Simulation summary

Co7Ga3 (C2/m) | LDA | density of states within about 0.2 eV of the Fermi energy 1.135 states/eV per atom | degree of spin polarisation around E<sub>F</sub> -52.62 % | highest spin moment of any atom 1.518 Bohr magnetons
tetragonal In<sub>6</sub>GaBi (P4/mmm, No. 123), under biaxial strain of +3% in the (100) plane | BLYP | density of states within about 0.2 eV of the Fermi energy 0.527 states/eV per atom | average in-plane stress (σ<sub>xx</sub> + σ<sub>yy</sub>)/2 (tensile > 0) 0.203 GPa
Mn2YGeSi, slab model of the (100) surface, thickness ~8 Å, Fe replacing the outermost Mn atoms | r2SCAN | density of states within about 0.2 eV of the Fermi energy 0.648 states/eV per atom | degree of spin polarisation around E<sub>F</sub> -14.08 % | highest spin moment of any atom 3.103 Bohr magnetons
Pt2SSe3 (Cm) | HSE06+D3(BJ) | density of states within about 0.2 eV of the Fermi energy 0.113 states/eV per atom
cubic VGe (P2<sub>1</sub>3, No. 198), lattice fixed to that of RuGe | TM | density of states within about 0.2 eV of the Fermi energy 0.514 states/eV per atom
δ-PtBi<sub>2</sub> | v2-sregTM (remark: doubtful) | density of states within about 0.2 eV of the Fermi energy 0.388 states/eV per atom
tetragonal SrFeCoSi<sub>2</sub> (I-4m2, No. 119), +2.25% equibiaxial strain in (001), other strain components zero | rSCAN | density of states within about 0.2 eV of the Fermi energy 0.520 states/eV per atom
trigonal ordered In<sub>0.5</sub>Ga<sub>0.5</sub>Sb<sub>0.75</sub>As<sub>0.25</sub> (P3m1, No. 156), under biaxial strain of -1.5% in the (0001) plane | MS-PBEl | density of states within about 0.2 eV of the Fermi energy 0.075 states/eV per atom | average in-plane stress (σ<sub>xx</sub> + σ<sub>yy</sub>)/2 (tensile > 0) -1.588 GPa
orthorhombic PdAu<sub>3</sub> (Pmm2, No. 25) | LDA+SOC (remark: doubtful) | density of states within about 0.2 eV of the Fermi energy 0.408 states/eV per atom | Fermi velocity averaged over the Fermi surface 7.226 10⁵ m/s
tetragonal Mn<sub>4</sub>FePtPd<sub>4</sub> (P4mm, No. 99) | AM05 (remark: not the ground state) | density of states within about 0.2 eV of the Fermi energy 0.517 states/eV per atom | degree of spin polarisation around E<sub>F</sub> -34.19 % | highest spin moment of any atom 3.909 Bohr magnetons
orthorhombic BaAu<sub>2</sub>Si (Pmmn, No. 59) | r2SCAN | density of states within about 0.2 eV of the Fermi energy 0.497 states/eV per atom
cubic ZrAuCuAl (F-43m, No. 216) | SOGGA11 | density of states within about 0.2 eV of the Fermi energy 0.360 states/eV per atom | Fermi velocity averaged over the Fermi surface 6.204 10⁵ m/s
orthorhombic VSnS<sub>4</sub> (Pmn2<sub>1</sub>, No. 31), 2D sheet, layer count 2 | rVV10 (remark: doubtful: the cells may differ in a second way, such as a distortion that only some of them made, so their differences needn't come from the stated change) | density of states within about 0.2 eV of the Fermi energy 0.379 states/eV per atom
rhombohedral Ni<sub>3</sub>Ag<sub>3</sub>O<sub>4</sub> (R-3m, No. 166) | r2SCAN | density of states within about 0.2 eV of the Fermi energy 0.590 states/eV per atom | degree of spin polarisation around E<sub>F</sub> -65.40 % | highest spin moment of any atom 1.157 Bohr magnetons
tetragonal HfAu<sub>4</sub> (I4/m, No. 87), +1% [001] uniaxial strain | LDA (VWN) | density of states within about 0.2 eV of the Fermi energy 0.291 states/eV per atom
D022 NbAl<sub>3</sub> (I4/mmm, No. 139), under biaxial strain of +2% in the (110) plane | LDA | density of states within about 0.2 eV of the Fermi energy 0.167 states/eV per atom | Fermi velocity averaged over the Fermi surface 2.894 10⁵ m/s | strain energy 12.66 meV atom⁻¹ | average in-plane stress (σ<sub>xx</sub> + σ<sub>yy</sub>)/2 (tensile > 0) 6.435 GPa
tetragonal YZr<sub>2</sub>N<sub>3</sub> (I4/mmm, No. 139), +1% equibiaxial strain in (001), other strain components zero | WC | density of states within about 0.2 eV of the Fermi energy 0.274 states/eV per atom | strain energy 4.465 meV atom⁻¹ | average in-plane stress (σ<sub>xx</sub> + σ<sub>yy</sub>)/2 (tensile > 0) 5.327 GPa
MoCo7 (P-6m2) | HSEsol | density of states within about 0.2 eV of the Fermi energy 0.398 states/eV per atom | degree of spin polarisation around E<sub>F</sub> -3.35 % | highest spin moment of any atom 2.066 Bohr magnetons
rhombohedral Pd<sub>2</sub>S<sub>3</sub> (R-3, No. 148) | MS-PBEl | density of states within about 0.2 eV of the Fermi energy 0.343 states/eV per atom
Pt, [111] axis strained by +3%, remaining dimensions unchanged | PBEsol | density of states within about 0.2 eV of the Fermi energy 1.834 states/eV per atom | Fermi velocity averaged over the Fermi surface 4.159 10⁵ m/s | Drude plasma energy ħω_p averaged over directions 8.704 eV | ab-plane unscreened plasma frequency 8.920 eV | c-axis Drude plasma frequency 8.253 eV | directionally averaged resistivity–mean free path product 3.558 10⁻¹⁶ Ω m² [experiment: unstrained Pt (Fm-3m): plasma energy = 5.15 eV (Drude fit by eye to infrared optical constants); unstrained Pt (fcc, Fm-3m): plasma energy = 5.15 eV (optical)]
ReVB2 (Amm2) | SOGGA11 | density of states within about 0.2 eV of the Fermi energy 0.541 states/eV per atom | Fermi velocity averaged over the Fermi surface 4.420 10⁵ m/s
tetragonal TaNb<sub>2</sub>Mo<sub>5</sub> (I4/mmm, No. 139) | MS0 | density of states within about 0.2 eV of the Fermi energy 0.519 states/eV per atom
tetragonal V<sub>8</sub>Pt (I4/mmm, No. 139) | r2SCAN | density of states within about 0.2 eV of the Fermi energy 1.006 states/eV per atom | Voigt–Reuss–Hill shear modulus 68.41 GPa | Young's modulus (Voigt–Reuss–Hill average) 185.3 GPa | elastic tensor component C<sub>11</sub> 335.0 GPa | elastic tensor component C<sub>12</sub> 152.5 GPa | elastic tensor component C<sub>13</sub> 158.5 GPa
ReB2 (R-3m), +1.6% biaxial strain in the (10-10) plane, other dimensions held | PBEsol | density of states within about 0.2 eV of the Fermi energy 0.293 states/eV per atom | strain energy 11.53 meV atom⁻¹ | average in-plane stress (σ<sub>xx</sub> + σ<sub>yy</sub>)/2 (tensile > 0) 12.52 GPa
tetragonal Sn<sub>2</sub>CuIn (P4/mmm, No. 123) | BLYP | density of states within about 0.2 eV of the Fermi energy 0.480 states/eV per atom | Fermi velocity averaged over the Fermi surface 9.440 10⁵ m/s
AgCuNiSnTe4 (I-4) | r2SCAN | density of states within about 0.2 eV of the Fermi energy 0.677 states/eV per atom
monoclinic Co<sub>2</sub>Pt<sub>2</sub>Ni<sub>3</sub> (C2/m, No. 12), +0.8% [010] uniaxial strain | r2SCAN | density of states within about 0.2 eV of the Fermi energy 0.808 states/eV per atom | degree of spin polarisation around E<sub>F</sub> -65.30 % | highest spin moment of any atom 2.090 Bohr magnetons | strain energy 0.307 meV atom⁻¹ | uniaxial stress (tension positive) 1.099 GPa
orthorhombic SrRuAl<sub>2</sub> (Cmcm, No. 63) | M06-SX | density of states within about 0.2 eV of the Fermi energy 0.447 states/eV per atom
rhombohedral CrB<sub>3</sub> (R-3m, No. 166), lattice fixed to that of MoB<sub>3</sub> | TM (remark: doubtful: the average over energy may be far from the value at the Fermi level itself, and can even change the other way) | density of states within about 0.2 eV of the Fermi energy 0.468 states/eV per atom
rhombohedral SrNiBr<sub>6</sub> (R-3m, No. 166) | r2SCAN | density of states within about 0.2 eV of the Fermi energy 0.204 states/eV per atom
Sb3Al2N5 (I-4m2), on the lattice of In3Al2N5 | SCAN | density of states within about 0.2 eV of the Fermi energy 0.358 states/eV per atom
tetragonal Au<sub>5</sub>Zn<sub>4</sub>Ge (101) surface (P4/mmm, No. 123), 6.3 Å thick film | PBEsol | density of states within about 0.2 eV of the Fermi energy 0.367 states/eV per atom